First-principles data

CuCsO (Cmcm); r2SCAN+rVV10; E_form: -1.09 eV atom⁻¹
EuTl2Te2 (P-3m1); DFT-r2SCAN; E_form: -0.98 eV atom⁻¹
AlLiGe (P4/nmm); WC; E_form: -0.26 eV atom⁻¹
Al3Be2PdTh3 (P-62m); DFT-r2SCAN; E_form: -0.42 eV atom⁻¹
lithium bismuthide (P6/mmm); DFT-r2SCAN; E_form: -0.50 eV atom⁻¹ [expt.: Li3Bi (Fm-3m): formation enthalpy = -230 kJ/mol]
Be3ZnSe4 (I-42m); r2SCANh; E_form: -0.94 eV atom⁻¹
Zr2ZnN3 (R3m); r2SCAN+rVV10; E_form: -1.42 eV atom⁻¹
ordered Cs0.5Li0.5N3 (Cmcm); r2SCAN+rVV10; E_form: -0.19 eV atom⁻¹
cesium tellurate (P4122); DFT-r2SCAN; E_form: -1.50 eV atom⁻¹
Ga2La (P6/mmm); DFT-PBEsol; E_form: -0.72 eV atom⁻¹ [expt.: formation enthalpy = -207.6 kJ/mol (298 K, direct synthesis calorimetry)]
AlTlCs2H6 (Fm-3m); DFT-r2SCAN; E_form: -0.20 eV atom⁻¹
LiPGeO4 (I-4); WC; E_form: -1.95 eV atom⁻¹